DFT results

r²SCAN gives LuNi2B2C (I4/mmm) a bulk modulus of 204 GPa.
r²SCAN predicts that Ca4Cu3Zn2P5 (P63/mmc) has a bulk modulus of 78 GPa.
r²SCAN predicts that Y8PtGa2 (C2/m) has a bulk modulus of 57 GPa.
r²SCAN predicts that CaCuAs2O7 (P21/c) has a bulk modulus of 82 GPa.
In the lab, TiS2 (P-3m1) shows a bulk modulus of 45.9 GPa (by x-ray diffraction under pressure). r2SCAN+rVV10 gives 1T-titanium disulfide (P-3m1) a bulk modulus of 42 GPa.
r²SCAN gives SrPt3As (P4mm) a bulk modulus of 131 GPa.
r2SCAN+rVV10 predicts that Ba4InTe5 (I4) has a bulk modulus of 31 GPa.
r²SCAN gives Cr4N (I41md) a bulk modulus of 115 GPa.
As measured, Mo (Im-3m) has a bulk modulus of 272.5 GPa (298 K, isothermal). SCAN gives molybdenum (Im-3m) a bulk modulus of 278 GPa.
r²SCAN predicts that Ta3Nb4Mo (P4/mmm) has a bulk modulus of 195 GPa.
r²SCAN predicts that Fe13Ga3 (Amm2) has a bulk modulus of 152 GPa.
r²SCAN gives Mg4Pd7Si6 (Im-3m) a bulk modulus of 127 GPa.
r²SCAN predicts that Ba3TiS5 (I4/mcm) has a bulk modulus of 42 GPa.
r²SCAN predicts that La2Al3Sn3 (Pmmm) has a bulk modulus of 59 GPa.
In the lab, KCl (Fm-3m) shows a bulk modulus of 17.5 GPa (295 K). r²SCAN predicts that rock-salt KCl (Fm-3m) has a bulk modulus of 19 GPa.
MACE-MPA-0 (machine-learned potential) gives Rb6OSe2 (P-3m1) a bulk modulus of 14 GPa.
r2SCAN+rVV10 gives Ba4Ga4SnSe12 (P-421c) a bulk modulus of 36 GPa.
r²SCAN gives TlSmMo2O8 (P4/nnc) a bulk modulus of 56 GPa.
r²SCAN predicts that Y2RhPd3Ge4 (P-4m2) has a bulk modulus of 132 GPa.
r²SCAN predicts that BiTe (P-3m1) has a bulk modulus of 24 GPa.
r²SCAN gives CaZn3 (Pnma) a bulk modulus of 55 GPa.
PBEsol predicts that Zr3Pd4BiAs3 (I222) has a bulk modulus of 115 GPa.
r²SCAN gives PdAs2O6 (P-31m) a bulk modulus of 167 GPa.
Experiment gives Fe2O3 (R-3c) a bulk modulus of 206.6 GPa (adiabatic). r2SCAN+U gives iron(III) oxide (C2/m) a bulk modulus of 163 GPa.